DFT results

Compound, Space group, Case, Functional, Remark, Result, experimental value
Mn4Se2S3, "C2/m, #12", -, r²SCAN, -, energy above hull 58 meV/atom; cohesive energy 3.90 eV/atom; states at Fermi level 0.30 per eV per atom; unenhanced Sommerfeld coefficient 6.30 mJ/(mol K²); density 4.61 g/cm³, -
CaAgVO4, "Pnma, #62", -, "r2SCAN+U, harmonic", -, ratio of the lowest phonon gap's upper edge to its lower (1 if there is no gap) by r2SCAN+U 1.69; zero-point energy by r2SCAN+U 61.8 meV per atom; vibrational entropy at 298 K by r2SCAN+U 173.6 J/(mol K), -
WFe4Al5, "P4/mmm, #123", -, r²SCAN, -, energy above hull 49 meV/atom; cohesive energy 4.63 eV/atom; states at Fermi level 0.38 per eV per atom; unenhanced Sommerfeld coefficient 8.9 mJ/(mol K²); density 6.78 g/cm³; formation energy with spin-orbit coupling -0.174 eV/atom, -
CoSi, "P21/c, #14", -, PBEsol+DMFT, -, electronic heat capacity coefficient γ 0.618 mJ/(mol K²), CoSi (P213): Sommerfeld coefficient = 1.3 mJ/(mol K²)
TiGaB, "P-6m2, #187", -, PBEsol+DMFT, -, electronic heat capacity coefficient γ 0.837 mJ/(mol K²), -
Ca4Tl3Sn, "P4/mmm, #123", -, r²SCAN, -, energy above hull 22 meV/atom; cohesive energy 2.79 eV/atom; states at Fermi level 0.45 per eV per atom; unenhanced Sommerfeld coefficient 8.40 mJ/(mol K²); density 6.46 g/cm³; formation energy with spin-orbit coupling -0.599 eV/atom, -
CaAg2S2, P-3m1, -, r²SCAN, -, entropy at 298.15 K 193.35 J/(mol K), -
Ga2SnO4, "Ama2, #40", -, "a learned potential, harmonic, on a structure that the potential relaxed and DFT didn't", -, ratio of the lowest phonon gap's upper edge to its lower (1 if there is no gap) by a learned potential 1.09; zero-point energy by a learned potential 65.5 meV per atom; vibrational entropy at 298 K by a learned potential 156.1 J/(mol K), -
BaCaSbF7, "P21/c, #14", -, r²SCAN, -, vibrational entropy (50 K) 33 J/(mol K); vibrational entropy (100 K) 97 J/(mol K); vibrational entropy (200 K) 212 J/(mol K); vibrational entropy (298 K) 297 J/(mol K); vibrational entropy (600 K) 462 J/(mol K); vibrational entropy (1000 K) 587 J/(mol K), -
eta-Ti4Cu2O, -, -, r²SCAN, -, isochoric heat capacity (50 K) 21.7 J/(mol K); isochoric heat capacity (100 K) 77.0 J/(mol K); isochoric heat capacity (200 K) 133.7 J/(mol K); isochoric heat capacity (298 K) 153.3 J/(mol K); isochoric heat capacity (600 K) 168.7 J/(mol K); isochoric heat capacity (1000 K) 172.2 J/(mol K), -
AgZnAl4, "C2/m, #12", -, r²SCAN, -, energy above hull 26 meV/atom; cohesive energy 3.11 eV/atom; states at Fermi level 0.33 per eV per atom; unenhanced Sommerfeld coefficient 4.62 mJ/(mol K²); density 4.89 g/cm³, -
Cr4Mn, C2/m, -, r²SCAN, -, energy above hull 48 meV/atom; cohesive energy 3.39 eV/atom; states at Fermi level 0.76 per eV per atom; unenhanced Sommerfeld coefficient 8.95 mJ/(mol K²); density 6.48 g/cm³, -
TiNi2Cu, Pmmn, "(001) surface, 4.4 Å film", PBEsol+DMFT, -, electronic heat capacity coefficient γ 10.592 mJ/(mol K²), -
Ti2MoRh, "Fm-3m, #225", -, PBEsol+DMFT, -, electronic heat capacity coefficient γ 11.008 mJ/(mol K²), -
Hf2Ti2O, P-3m1, -, PBEsol+DMFT, -, electronic heat capacity coefficient γ 12.945 mJ/(mol K²), -
amorphous HfO2-Ta2O5-ZrO2 (molar ratio 72.1:9.3:18.6), -, -, r2SCAN+rVV10, a learned potential made the glass, vibrational entropy at 300 K 2.42 k_B per atom; zero-point energy 68.5 meV/atom, -
ScPd4Au5, "P-1, #2", -, r²SCAN, -, energy above hull 15 meV/atom; cohesive energy 4.16 eV/atom; states at Fermi level 0.30 per eV per atom; unenhanced Sommerfeld coefficient 7.1 mJ/(mol K²); density 14.62 g/cm³; formation energy with spin-orbit coupling -0.416 eV/atom, -
Sc2HfIr9, "P4/mmm, #123", -, r²SCAN, -, energy above hull 11 meV/atom; cohesive energy 7.26 eV/atom; states at Fermi level 1.04 per eV per atom; unenhanced Sommerfeld coefficient 29.3 mJ/(mol K²); density 18.27 g/cm³; formation energy with spin-orbit coupling -0.710 eV/atom, -
Sc2NiGa8, P4/mmm, -, first-order quasi-harmonic phonons in HSE06 (with r2SCAN's k-mesh correction), -, mean linear thermal expansion at 300 K by HSE06 16.9 10⁻⁶/K; mean linear thermal expansion from 300 to 1000 K by HSE06 17.7 10⁻⁶/K; mean Grüneisen parameter at 300 K by HSE06 1.84; thermal pressure coefficient at 300 K by HSE06 4.40 MPa/K; Reuss bulk modulus at 300 K by HSE06 82.9 GPa; heat capacity at constant pressure at 300 K by HSE06 270 J/(mol K), -
Fe5Al6, "Immm, #71", -, r²SCAN, -, energy above hull 48 meV/atom; cohesive energy 4.28 eV/atom; states at Fermi level 0.40 per eV per atom; unenhanced Sommerfeld coefficient 10.3 mJ/(mol K²); density 5.02 g/cm³, -
Sc2Ti4N3S3, C2/c, -, r²SCAN, -, energy above hull 111 meV/atom; cohesive energy 6.04 eV/atom; states at Fermi level 0.43 per eV per atom; unenhanced Sommerfeld coefficient 12.1 mJ/(mol K²); density 4.53 g/cm³, -
(H3O)(HF)3F, "P-1, #2", -, r2SCAN+rVV10, -, vibrational entropy (50 K) 23 J/(mol K); vibrational entropy (100 K) 62 J/(mol K); vibrational entropy (200 K) 124 J/(mol K); vibrational entropy (298 K) 172 J/(mol K); vibrational entropy (600 K) 284 J/(mol K); vibrational entropy (1000 K) 387 J/(mol K), -
Mg2Rh5ZnB2, P4/mbm, -, r²SCAN, -, energy above hull 0.0 meV/atom; cohesive energy 5.08 eV/atom; states at Fermi level 0.30 per eV per atom; unenhanced Sommerfeld coefficient 7.0 mJ/(mol K²); density 8.53 g/cm³, -
V2O3, P-1, -, r2SCAN+U, -, vibrational entropy (50 K) 2.0 J/(mol K); vibrational entropy (100 K) 13.0 J/(mol K); vibrational entropy (200 K) 46.5 J/(mol K); vibrational entropy (298 K) 79.5 J/(mol K); vibrational entropy (600 K) 153.5 J/(mol K); vibrational entropy (1000 K) 214.0 J/(mol K), "V2O3 (R-3c): standard entropy = 98.3 J/(mol K) (298.15 K, evaluated compilation)"